Calculated properties

Compound & Symmetry & Case & Theory & Result & lab value \\
\hline
Al2IrO6 & P321 & - & r²SCAN & V/N 9.4 A^3/atom & - \\
tetragonal CePu$_{2}$PN$_{5}$ & No. 140 & - & r²SCAN & magnetization 1.00 T; spin polarization at E$_{F}$ 100 % & - \\
orthorhombic Mg$_{6}$Sn$_{2}$Ge & No. 71 & - & r²SCAN & u$_{rms}$(Mg) along a at 298 K 0.111 angstrom; rms displacement of Mg along the b axis at 298 K 0.110 angstrom; rms thermal displacement of Mg atoms parallel to c at 298 K 0.108 angstrom; u$_{rms}$(Sn) along a at 298 K 0.096 angstrom; rms displacement of Sn along the b axis at 298 K 0.092 angstrom; rms thermal displacement of Sn atoms parallel to c at 298 K 0.090 angstrom & - \\
(110) cubic MgCu$_{4}$In surface & No. 216 & top layer half a layer of Cu, then MgCu$_{2}$In & r²SCAN & work function φ 4.17 eV & - \\
A15 Cr$_{3}$Ga & - & - & PBEsol & V/N 11.7 A^3/atom & volume = 12.58 Å³/atom (diffraction) \\
orthorhombic BaZnS$_{2}$ & No. 62 & T = 300 K & r2SCAN+rVV10 & Λ$_{median}$ of heat-carrying phonons 5.4 nm; median group velocity v$_{g}$ of the heat carriers 1.9 km s⁻¹; thermal-conductivity-weighted median phonon lifetime 3.3 ps & - \\
monoclinic AuSbPo & No. 15 & - & r2SCAN+rVV10 & V/N 28.3 A^3/atom & - \\
tetragonal Cu$_{5}$PtNi$_{2}$ & No. 139 & - & rev-vdW-DF2 & calculated electronic band gap 0.00 eV & - \\